Computed values

1. zinc-blende CoO: HSE06 calculated least direct gap 2.51 eV
2. strontium iridium tantalum oxide (Sr₂IrTaO₆) (C2/m, #12): HSE06 calculated least direct gap 3.16 eV, calculated band gap with spin-orbit coupling 2.98 eV, calculated least direct gap with spin-orbit coupling 3.06 eV
3. c-Zr3N4 (I-43d): r2SCANh calculated least direct gap 1.59 eV; vs experiment: band gap 1.6 eV (cubic (c-Zr3N4))
4. francium technetium bromide (Fr₂TcBr₆) (Fm3̄m, #225): HSE06 calculated least direct gap 2.80 eV
5. CsTl(SO₄)₂ (P3̄, #147): HSE06 calculated least direct gap 4.43 eV, calculated band gap with spin-orbit coupling 4.33 eV, calculated least direct gap with spin-orbit coupling 4.43 eV
6. cesium barium plutonium oxide (Cs₃Ba₂PuO₆) (C2/m, #12): r2SCAN+U calculated least direct gap 1.84 eV, calculated band gap with spin-orbit coupling 1.85 eV
7. ordered Sn₀.₁₂₅Ge₀.₈₇₅ (P4̄3m, #215): GW (G0W0@HSE06) calculated least direct gap 0.20 eV, quasiparticle weight at valence top 0.77, quasiparticle weight at conduction bottom 0.77; vs experiment: Sn0.125Ge0.875 (alloy, Fd-3m): band gap 0.49 eV (film, 4 K, photoluminescence peak)
8. potassium cobalt rhodium selenide (KCoRhSe₃) (P2₁/m, #11): r2SCAN calculated least direct gap 0.80 eV
9. FeSbO₂At (P2₁/m, #11): HSE06 calculated least direct gap 1.85 eV, calculated band gap with spin-orbit coupling 1.68 eV
10. defect chalcopyrite ZnGa₂S₄, using the r²SCAN-relaxed structure: DD-r2SCANH with spin-orbit coupling calculated least direct gap 4.07 eV
11. Na-Ga-Al-Sn compound Na₂GaAlSn₄ (P2₁, #4): HSE06 calculated least direct gap 0.91 eV
12. Ca₂GeO₄ (Fddd, #70): r2SCAN calculated least direct gap 4.39 eV
13. GdSiO3(OH) (P21/c): r2SCAN calculated least direct gap 4.90 eV
14. zinc tantalum nitride (Zn₂TaN₃) (Cmc2₁, #36): HSE06 calculated least direct gap 0.67 eV, calculated band gap with spin-orbit coupling 0.00 eV, density 7.03 g/cm³, energy above competing phases 233 meV/atom; vs experiment: Zn2TaN3 (alloy, P63mc): band gap 2.4 eV (film, UV-Vis absorption)
15. magnesium chromium nitride (MgCrN₂) (P6₃/mmc, #194): HSE06 calculated least direct gap 1.50 eV
16. francium lutetium fluoride (Fr₃LuF₆) (I4/m, #87): HSE06 calculated least direct gap 7.32 eV, calculated band gap with spin-orbit coupling 6.93 eV, calculated least direct gap with spin-orbit coupling 7.00 eV
17. Zn2NiTeO6 (C2/c): r2SCAN+U calculated least direct gap 1.25 eV, calculated band gap with spin-orbit coupling 1.17 eV
18. double perovskite Na₂LiAlH₆: GW (G0W0@r2SCAN) calculated least direct gap 5.52 eV, quasiparticle weight at valence top 0.80, quasiparticle weight at conduction bottom 0.82
19. SrAs₂P (C2/m, #12): HSE06 calculated least direct gap 0.07 eV, calculated band gap with spin-orbit coupling 0.07 eV
20. Mg2TaN3 (C2/c): HSE06 calculated least direct gap 3.44 eV, calculated band gap with spin-orbit coupling 2.66 eV, calculated least direct gap with spin-orbit coupling 3.44 eV
21. UO3 (P4/mbm): HSE06 calculated least direct gap 3.94 eV, density 6.53 g/cm³; vs experiment: UO3 (P21): band gap 2.17 eV (experimental value quoted from Idriss); UO3 (phase not stated): density 7.29 g/cm³ (288 to 298 K)
22. potassium nickel oxide (K₄NiO₄) (P4₂/nmc, #137): HSE06 calculated least direct gap 2.00 eV
23. Cu₂ZnGeTe₂S₂ (C2, #5): HSE06 calculated least direct gap 1.02 eV, calculated band gap with spin-orbit coupling 0.92 eV
24. potassium cerium bismuth sulfide (K₃CeBi₂S₆) (C2/m, #12): HSE06 calculated least direct gap 3.00 eV